First-principles data

PET-OMat-S (machine-learned potential) gives Mn₃Nb₂V in P4/mmm, tetragonal (same cell size and shape as TaNb₂Mn₃) a lowest ω_opt(Γ) (< 0 if imaginary) of 89.44 1/cm. r²SCAN+rVV10 predicts that the face-centered cubic Al(111)/orthorhombic FeSi₂(110) interface has a shortest interatomic distance across the interface of 2.41 Å and an interface dipole of -0.566 eV. DFT (r2SCAN) gives electron self-trapping in LaO₈RbW₂ in C2/m, monoclinic a trapping energy E_trap of 0.73 eV, a trap level below the conduction band edge of 1.76 eV, a lattice deformation energy of 1.03 eV and an activation energy for hopping of 0.33 eV. DFT (r2SCAN) gives AlN in R3m, rhombohedral (at T = 300 K) a lattice component of thermal conductivity (κl) of 230 W m⁻¹ K⁻¹, an isotopically pure lattice thermal conductivity of 230 W m⁻¹ K⁻¹, a phonon thermal conductivity for a grain size of 100 nm of 82 W m⁻¹ K⁻¹, a phonon thermal diffusivity of 96 mm²/s, a constant-volume heat capacity of 2.38 MJ/(m³ K) and a heat-capacity-weighted relative anharmonic linewidth (% of phonon frequency) of 0.18. Measurements on AlN (P63mc) find a thermal conductivity of 285 W/(m K) (295 K).